Simulation summary

ordered KLu2Ta0.5Nb0.5O6 (Cm, no. 8)
functional: DFT (PBEsol)
shear sound speed (polycrystalline): 2.302 km/s
Debye temperature from elastic constants: 325.4 K

AlCdPSe (R3m, no. 160)
functional: HSE06 hybrid DFT
wavenumber of the lowest-lying optical phonon at the Brillouin zone centre (negative if imaginary): 67.12 1/cm

La8RhIr4 (R-3m)
functional: r2SCAN meta-GGA
Ir 5d electron count per atom (filled states): 8.0
Ir 5d-band center vs. EF (occupied states): -2.62 eV

RuZrP2 (C2/m, no. 12)
functional: r²SCAN+rVV10
crystallographic density Dx: 6.44 g cm⁻³
energy above the convex hull of competing phases: 184 meV per atom
cohesive energy (E_coh): 5.88 eV atom⁻¹
density of states at the Fermi level: 0.52 per eV per atom

Tb2SrS4 (Pnma, no. 62)
functional: r2SCAN meta-GGA
one-dimensional r.m.s. amplitude of vibration of strontium atoms at 0 K: 0.045 Å
one-dimensional r.m.s. amplitude of vibration of terbium atoms at 0 K: 0.035 Å
one-dimensional r.m.s. amplitude of vibration of sulfur atoms at 0 K: 0.052 Å

Tl2AsF5 (I4mm, no. 107)
functional: DFT-LDA
E_form: -2.03 eV atom⁻¹

Sr2ZnN2 (001) (I4/mmm) on top of SrTiO3 (100) (Pm-3m)
functional: r²SCAN+rVV10 with HSE06 band edges
valence-band offset (Sr2ZnN2 minus SrTiO3): 1.11 eV
conduction-band offset (Sr2ZnN2 minus SrTiO3): -0.608 eV

CrB-type AlHf
functional: r2SCAN meta-GGA
remark: metallic, and in good metals electrons carry most of the heat
electronic part of the thermal conductivity at 300 K derived from the electrical resistivity via the W–F law: 29 W/m·K
bulk/shear modulus ratio: 1.52
longitudinal sound velocity: 5.07 km/s
vt: 3.00 km/s
average speed of sound: 3.32 km/s
Debye temperature: 372 K
κL,min: 0.87 W/m·K

MnSr4P4 (P42/nmc, no. 137)
functional: r²SCAN+rVV10
elastic stiffness constant C11: 81.1 GPa
elastic stiffness constant C12: 42.9 GPa
elastic stiffness constant C13: 30.1 GPa
elastic stiffness constant C33: 92.7 GPa
elastic stiffness constant C44: 24.9 GPa
elastic stiffness constant C66: 38.9 GPa

CsHBrCl (Ima2, no. 46)
functional: r²SCAN+rVV10
effective hole mass along the crystallographic c axis: 1.4 m₀
hole effective mass along the b axis: 1.9 m₀
a-axis hole mass mh,a: 18 m₀

NbGdRa2O6 (Fm-3m, no. 225)
functional: r²SCAN + spin-orbit coupling
Gd orbital moment for magnetization along the a axis: 0.012 Bohr magnetons

In2Sr8P (C2/m, no. 12)
functional: r2SCAN meta-GGA
E_form: -0.48 eV atom⁻¹

O66.67Zr33.33 glass, vanadium incorporated on the Zr site, averaged over sites, EF = E_VBM, chemical potentials from bcc V and ω-Zr
functional: r2SCAN meta-GGA
remark: the same calculation in HSE06 failed its lab check; a learned potential made the glass
formation energy of the +1 charge state: 2.11 eV
formation energy of the 0 charge state: 3.66 eV
formation energy of the -1 charge state: 5.93 eV
formation energy of the -2 charge state: 9.46 eV

MgSiB (R3m, no. 160)
functional: r2SCAN meta-GGA
bulk modulus: 101 GPa

RuSrPH (P4/nmm, no. 129)
functional: HSE06 hybrid DFT
calculated E_gap: 0.00 eV

ordered Ga0.2Al0.8Sb (Imm2, no. 44)
functional: HSE06 + spin-orbit coupling
Seebeck coefficient along a at zero doping and T = 900 K: -287 uV/K
thermopower S (undoped, c direction, 900 K): -109 uV/K

Pd12Sc3Sb (P4/mmm, no. 123)
functional: r2SCAN meta-GGA
imaginary dielectric function ε2 (interband only) at 3 eV: 14
imaginary dielectric function ε2 (interband only) at 5 eV: 7.4

Ir2NbYSb2 (Pmn21, no. 31)
functional: r2SCAN meta-GGA
electron band mass: 0.75 m₀

CaAu0.75Cu0.25In2 (Cmcm, no. 63), disordered solid solution
functional: r2SCAN meta-GGA
V/N: 23.3 Å³ per atom

CrCoO4 (C2/c, no. 15), Nb incorporated on the Cr sublattice, on 1 of 6 sublattice sites
functional: DFT (PBEsol)
remark: doubtful: the cell isn't fully relaxed
N(E) within ~0.4 eV of EF: 0.470 states/eV per atom
spin polarization near the Fermi level: 18.01 %
total spin moment per cell: 2.843 Bohr magnetons
largest local magnetic moment (spin contribution): 0.537 Bohr magnetons

Tl2MgS4 (R-3m, no. 166)
functional: r²SCAN+D3(BJ)
remark: without LO-TO splitting
highest-frequency Γ mode without LO–TO splitting: 368 1/cm

CrP (P63/mmc, no. 194)
functional: r²SCAN+rVV10
remark: doubtful: it includes the strain energy of another functional's geometry
E_form: -0.42 eV atom⁻¹
experimental value: CrP (Pnma): formation enthalpy = -124 kJ/mol (at 298 K, by chemical transport)

BaSn3Te4 (Cmmm)
functional: HSE06 + spin-orbit coupling
intrinsic σ/τ along c at 300 K: 0.00021 ×10¹⁸ per Ω m s
intrinsic σ/τ along c at 600 K: 0.036 ×10¹⁸ per Ω m s
intrinsic σ/τ along c at 900 K: 0.32 ×10¹⁸ per Ω m s

AuMgGe (F-43m, no. 216)
functional: r2SCAN meta-GGA
remark: metallic, and in good metals electrons carry most of the heat
bulk/shear modulus ratio: 3.05
longitudinal sound velocity: 3.81 km/s
vt: 1.82 km/s
average speed of sound: 2.05 km/s
Debye temperature: 225 K
κL,min: 0.57 W/m·K